DFT results

Compound & Symmetry & System & Theory & Remark & Result & experimental value \\
\hline
Al$_{2}$AuNb & No. 123 & - & r2SCAN meta-GGA & metallic, and in good metals electrons carry most of the heat & ratio of bulk to shear moduli (K/G) 2.05; speed of sound (longitudinal) 5.38 km/s; shear wave velocity 2.92 km/s; v$_{m}$ 3.26 km/s; Debye temperature 384 K; glass limit of κ$_{lat}$ 0.98 W/m-K & - \\
In3AlO6 & R-3 & Al vacancy, site 3a at 0 0 0, in the growth that favours it most & r2SCAN with HSE06 band edges & further charges may be stable & formation energy at the VBM for charge state +2 4.76 eV; formation energy at the VBM for charge state +1 5.32 eV; formation energy at the VBM for charge state 0 6.68 eV; formation energy at the VBM for charge state -2 9.79 eV; formation energy at the VBM for charge state -3 11.97 eV & - \\
ThNi2P2 & Pnma & - & r2SCAN meta-GGA & - & elastic constant C$_{11}$ 155 GPa; elastic constant C$_{12}$ 136 GPa; elastic constant C$_{13}$ 122 GPa; elastic constant C$_{22}$ 261 GPa; elastic constant C$_{23}$ 99.4 GPa; elastic constant C$_{33}$ 283 GPa & - \\
TiZr$_{2}$Te$_{4}$ & No. 12 & - & r2SCAN+rVV10 & - & magnitude of the Ti quadrupole coupling constant 16.9 MHz; highest ν$_{NQR}$(Ti) 3.58 MHz & - \\
BiCaF$_{5}$ & No. 15 & - & r2SCAN meta-GGA & - & crystallographic density D$_{x}$ 6.074 g/cm^3; average nearest-neighbour interatomic distance 2.336 angstrom; lattice parameter a 4.293 angstrom; b lattice parameter 15.60 angstrom; lattice parameter c 5.626 angstrom; interaxial angle β in the conventional cell 93.16 deg & - \\
C$_{10}$H$_{16}$MnO$_{9}$S & No. 4 & - & r2SCAN+rVV10 & - & max. atomic-sphere spin moment m$_{s}$ 4.23 μ_B; average spin splitting in the highest 1 eV of occupied states 0.001 eV; average spin splitting in the lowest 1 eV of unoccupied states 0.008 eV & - \\
face-centered cubic Ru & - & - & r2SCAN meta-GGA & - & volume 14 Å^3/atom & Ru (P63/mmc): volume 13.57 Å³/atom (diffraction) \\
In$_{2}$BiTeO$_{8}$ & No. 65 & - & r2SCAN meta-GGA & - & imaginary dielectric function ε$_{2}$ (interband only) at 0.5 eV 0.00; imaginary dielectric function ε$_{2}$ (interband only) at 0.75 eV 0.00; imaginary dielectric function ε$_{2}$ (interband only) at 1 eV 0.00; imaginary dielectric function ε$_{2}$ (interband only) at 1.25 eV 0.00; imaginary dielectric function ε$_{2}$ (interband only) at 1.5 eV 0.05; imaginary dielectric function ε$_{2}$ (interband only) at 2 eV 0.82 & - \\
Ho$_5$NiPb$_3$ & P6$_3$/mcm & - & r2SCAN meta-GGA & - & ⟨q$_{Bader}$⟩(Ho) 1.42 e; ⟨q$_{Bader}$⟩(Ni) -1.56 e; ⟨q$_{Bader}$⟩(Pb) -1.84 e & - \\
TcRbF$_{5}$ & No. 15 & - & r2SCAN meta-GGA & - & average Bader volume per Rb atom 25.8 Å3; average Bader volume per Tc atom 10.6 Å3; average Bader volume per F atom 15.9 Å3 & - \\
Zn$_{2}$Co$_{2}$Cr & No. 139 & - & r2SCAN with spin–orbit coupling & - & orbital magnetic moment of cobalt with spins along c 0.032 μ_B; orbital contribution to the Co magnetic moment with spins oriented along the a axis 0.042 μ_B & - \\
ZnAs$_{2}$ & No. 33 & keeping the ZnP$_{2}$ lattice & r2SCAN meta-GGA & - & lowest Γ-point phonon frequency excluding acoustic modes (imaginary reported as negative) 41.78 cm⁻¹ & - \\